With DFT-r2SCAN, we obtain for Cs<sub>3</sub>As<sub>5</sub>O<sub>9</sub> [No. 157] a stiffness matrix element C<sub>11</sub> of 28.3 GPa, a stiffness matrix element C<sub>12</sub> of 10.3 GPa, a stiffness matrix element C<sub>13</sub> of 10.9 GPa, a stiffness matrix element C<sub>33</sub> of 28.0 GPa, a stiffness matrix element C<sub>44</sub> of 9.0 GPa and a stiffness matrix element C<sub>15</sub> of 1.2 GPa.
With r2SCAN + spin-orbit coupling, we obtain for hole carriers in Ag<sub>2</sub>HgSiS<sub>4</sub> [No. 121] (remark: The undoped crystal's own electrons and holes change the coefficient by 10 μV/K or more up to 10¹⁹ per cm³ at 900 K, and the second set's often at heavier doping and lower temperature too. Those values hang on the gap, and on giving electrons and holes the same relaxation time. r2SCAN usually makes a gap too narrow. HSE06 gives these bands a gap of 1.53 eV) a thermoelectric power at 600 K and a carrier density of 1e+18 cm⁻³ of 668 μV K⁻¹, a thermoelectric power at 600 K and a carrier density of 1e+19 cm⁻³ of 474 μV K⁻¹, a thermoelectric power at 600 K and a carrier density of 1e+20 cm⁻³ of 278 μV K⁻¹ and a thermoelectric power at 600 K and a carrier density of 1e+21 cm⁻³ of 118 μV K⁻¹.
Calculations on CsSbF<sub>4</sub> [No. 5] with DFT-HSE06 yield a calculated smallest direct gap of 5.678 eV.
Calculations on filled skutterudite CaFe<sub>4</sub>Sb<sub>12</sub> with r2SCAN0 yield a spin contribution to the Fe magnetic moment of 2.48 Bohr magnetons.
Calculations on Sr<sub>3</sub>Te<sub>2</sub>Se [No. 164] with r2SCAN+rVV10 yield a cell volume per atom of 34.7 Å3/atom.
With r2SCAN+U, we obtain for SrCrF<sub>6</sub> [No. 225] a formation energy of -3.26 eV per atom.
With r2SCAN+U, we obtain for LaNpCl<sub>6</sub> [No. 174] an absolute difference between majority- and minority-spin VBM energies of 1.50 eV and a CBM offset between the two spin channels of 0.10 eV.
With r2SCAN+U, we obtain for GdMgFe2O6 [P1] an electron m* at 7° relative to [110] of 0.61 m_e, a m<sub>e</sub>* at 7° from the ab-plane normal of 1.2 m_e and an electron m* at 4° relative to [1−10] of 19 m_e.
Calculations on Co7Pt [Fm-3m] with DFT-r2SCAN yield a calculated E<sub>g</sub> of 0.00 eV.
Calculations on KFe<sub>2</sub>PdBr<sub>8</sub> [No. 8] with r2SCAN+U+rVV10 yield a saturation magnetization of 0.23 T.
With DFT-HSE06, we obtain for BeSiP<sub>2</sub> [No. 122] a calculated E<sub>g</sub> of 1.87 eV.
With DFT-HSE06, we obtain for Sr<sub>2</sub>MgMoO<sub>6</sub> [No. 225] a calculated E<sub>g</sub> of 3.40 eV. Measurements on Sr2MgMoO6 (I4/m) find a band gap of 2.7 eV (powder, diffuse reflectance).
Calculations on Na<sub>2</sub>Ra<sub>2</sub>UO<sub>2</sub>S<sub>4</sub> [No. 2] with r2SCAN shifted to the HSE06 gap yield a long-wavelength limit of the optical refractive index n<sub>∞</sub> of 2.13, an optical permittivity ε<sub>opt</sub> of 4.52, a n(589 nm) of 2.26, a long-wavelength birefringence of 0.188, a Δn at 589 nm of 0.296 and a direct optical absorption onset E<sub>onset</sub> at 1 μm⁻¹ of 2.85 eV.
With HISS+SOC, we obtain for Na<sub>2</sub>UO<sub>4</sub> [No. 139] a calculated smallest direct gap of 4.904 eV.
Calculations on the Ca<sub>3</sub>MgTe<sub>4</sub> (111) surface [No. 123] (top layer half a plane of MgTe, then CaTe) with r2SCAN+rVV10 yield a surface energy γ of 0.53 J m-2.
Calculations on VW<sub>2</sub>Se<sub>4</sub>S<sub>2</sub> [No. 156] with r2SCAN + spin-orbit coupling yield a V orbital magnetic moment (spin quantization axis along a) of -0.007 Bohr magnetons.
With DFT-r2SCAN, we obtain for LaFe2SiN [Cmcm] a formation energy of -0.74 eV per atom.
With r2SCAN+rVV10, we obtain for SrEuBr<sub>4</sub> [No. 10] a minimum europium–bromine bond distance d<sub>min</sub> of 3.03 Å and a minimum strontium–bromine bond distance d<sub>min</sub> of 3.05 Å.
With r2SCAN+rVV10, we obtain for amorphous B68C32 at 1.972 g/cm³ (remark: a learned potential made the glass) a minimum thermal conductivity at 300 K (Cahill-Pohl model) of 1.7 W m⁻¹ K⁻¹, a high-temperature limit of the Cahill-Pohl minimum thermal conductivity of 3.1 W m⁻¹ K⁻¹, a longitudinal wave velocity of 11.4 km/s and a S-wave velocity of 6.82 km/s.
With DFT-r2SCAN, we obtain for MgIn12Sn3 [P4/mmm] an ε′(633 nm) of -42 and an ε″(633 nm) of 19.
With DFT-r2SCAN, we obtain for BaAu<sub>3</sub>P [No. 63] a cell volume per atom of 22.5 Å3/atom.
With r2SCAN+rVV10, we obtain for the Cu<sub>2</sub>ZnGeTe<sub>4</sub>(001) [I-4]/InN(11-20) [P6<sub>3</sub>mc] interface a work of separation per unit area of 1.34 J m-2 and a minimum atom–atom distance between film and substrate of 1.85 Å.
With r2SCAN+U, we obtain for Li<sub>4</sub>MnPtO<sub>6</sub> [No. 5] a minimum manganese–oxygen bond distance d<sub>min</sub> of 1.91 Å, a minimum platinum–oxygen bond distance d<sub>min</sub> of 2.02 Å and a minimum lithium–oxygen bond distance d<sub>min</sub> of 2.05 Å.
With DFT-r2SCAN, we obtain for Cs<sub>3</sub>Mo<sub>2</sub>O<sub>6</sub>F<sub>3</sub> [No. 194] an E above hull of 0.0 meV per atom, a crystal binding energy relative to isolated atoms of 4.90 eV per atom and a mass density of 4.54 g/cm³.
With DFT-HSE06, we obtain for ScCuSe<sub>2</sub> [No. 166] a mass density of 4.368 g/cm³, a mean nearest-neighbour (NN) spacing of 2.376 Å, a lattice parameter a of 3.971 Å, a unit cell dimension c of 22.25 Å and a Se-site bond distance averaged over the first neighbor shell of 2.265 Å. In experiments on ScCuSe2 (trigonal, P-3), the density is 5.39 g/cm³ (X-ray).
With r2SCAN+rVV10, we obtain for Pnma Ru2Si(010) on Pnma GeS(001) a minimum atom–atom distance between film and substrate of 2.26 Å and an interface dipole potential of 0.31 eV.
Calculations on RaBaWO5 [Pnma] with DFT-r2SCAN yield a net spin moment of 0.00 Bohr magnetons per atom.
Calculations on V<sub>3</sub>(PO<sub>4</sub>)<sub>2</sub> [No. 12] with DFT-r2SCAN yield a formation energy of -2.42 eV per atom.
Calculations on Li2LaYSe4 [P2/m] with DFT-r2SCAN yield a formation energy of -1.96 eV per atom.
Calculations on Ru<sub>7</sub>IrO<sub>16</sub> [No. 71] with DFT-r2SCAN yield an average on-site force constant of Ru of 460 N/m, an average on-site force constant of Ir of 632 N/m and an average on-site force constant of O of 257 N/m.
With DFT-HSE06, we obtain for MoPtAl2 [P4/mmm] a cell volume per atom of 14.6 Å3/atom.
With r2SCAN+rVV10, we obtain for amorphous Ge<sub>24</sub>Si<sub>36</sub>Te<sub>40</sub> (remark: a learned potential made the glass) a vibrational specific heat (harmonic, T = 100 K) of 0.191 J g⁻¹ K⁻¹, a vibrational specific heat (harmonic, T = 150 K) of 0.236 J g⁻¹ K⁻¹, a vibrational specific heat (harmonic, T = 200 K) of 0.262 J g⁻¹ K⁻¹, a vibrational specific heat (harmonic, T = 250 K) of 0.279 J g⁻¹ K⁻¹, a vibrational specific heat (harmonic, T = 300 K) of 0.289 J g⁻¹ K⁻¹ and a vibrational specific heat (harmonic, T = 400 K) of 0.300 J g⁻¹ K⁻¹.